MgGeWO6 in P-31c by r2SCAN => elastic constant (C11) 318 GPa, elastic constant (C12) 144 GPa, elastic constant (C13) 64.4 GPa, elastic constant (C33) 174 GPa, elastic constant (C44) 55.5 GPa, elastic constant (C15) -1.0 GPa
tricopper silicide in Cmmm, No. 65 by r2SCAN => elastic constant (C44) 73.7 GPa, elastic constant (C55) 47.1 GPa, elastic constant (C66) 92.1 GPa
Nb$_3$Mo$_3$SnGe in R3, No. 146 by r2SCAN => elastic constant (C15) 0.1 GPa
Zr3NiIr2Zn2In in Amm2 by r2SCAN => elastic constant (C11) 169 GPa, elastic constant (C12) 137 GPa, elastic constant (C13) 131 GPa, elastic constant (C22) 235 GPa, elastic constant (C23) 108 GPa, elastic constant (C33) 240 GPa
C$_{15}$H$_{15}$Cl$_5$Cu$_5$N$_3$S$_3$ in Cm, No. 8 by r2SCAN+rVV10 => elastic constant (C11) 45.7 GPa, elastic constant (C12) 27.4 GPa, elastic constant (C13) 21.9 GPa, elastic constant (C22) 37.6 GPa, elastic constant (C23) 24.6 GPa, elastic constant (C33) 28.3 GPa
Hf$_3$Ni$_3$PdAs$_4$ in Pm, No. 6 by r2SCAN => elastic constant (C46) 0.3 GPa
CaAuIn$_2$ in Cmcm, No. 63 by r2SCAN => elastic constant (C44) 41.4 GPa, elastic constant (C55) 52.3 GPa, elastic constant (C66) 26.0 GPa
La$_2$ZnMoO$_6$ in P$\bar{1}$, No. 2 by r2SCAN+U => elastic constant (C11) 222 GPa, elastic constant (C12) 104 GPa, elastic constant (C13) 134 GPa, elastic constant (C22) 240 GPa, elastic constant (C23) 125 GPa, elastic constant (C33) 260 GPa
Ca$_4$AgAl$_3$ in Pmm2, No. 25 by r2SCAN => elastic constant (C11) 33.0 GPa, elastic constant (C12) 29.7 GPa, elastic constant (C13) 27.1 GPa, elastic constant (C22) 79.0 GPa, elastic constant (C23) 25.2 GPa, elastic constant (C33) 64.8 GPa
Eu$_2$BN$_2$Br in R$\bar{3}$m, No. 166 by r2SCAN => elastic constant (C11) 85.3 GPa, elastic constant (C12) 36.5 GPa, elastic constant (C13) 34.9 GPa, elastic constant (C33) 80.6 GPa, elastic constant (C44) 12.5 GPa, elastic constant (C14) 5.3 GPa
FeIn$_2$SbO$_7$ in Imma, No. 74 by r2SCAN+U => elastic constant (C11) 256 GPa, elastic constant (C12) 171 GPa, elastic constant (C13) 104 GPa, elastic constant (C22) 330 GPa, elastic constant (C23) 112 GPa, elastic constant (C33) 355 GPa
omega-phase titanium by r2SCAN => elastic constant (C11) 210 GPa, elastic constant (C12) 84.0 GPa, elastic constant (C13) 52.9 GPa, elastic constant (C33) 272 GPa, elastic constant (C44) 64.4 GPa; vs observed: C11 = 178.9 GPa (300 K, measured polycrystal stiffness), C12 = 90.2 GPa (300 K, measured polycrystal stiffness), C13 = 60.8 GPa (300 K, measured polycrystal stiffness), C33 = 228.4 GPa (300 K, measured polycrystal stiffness), C44 = 70.5 GPa (300 K, measured polycrystal stiffness)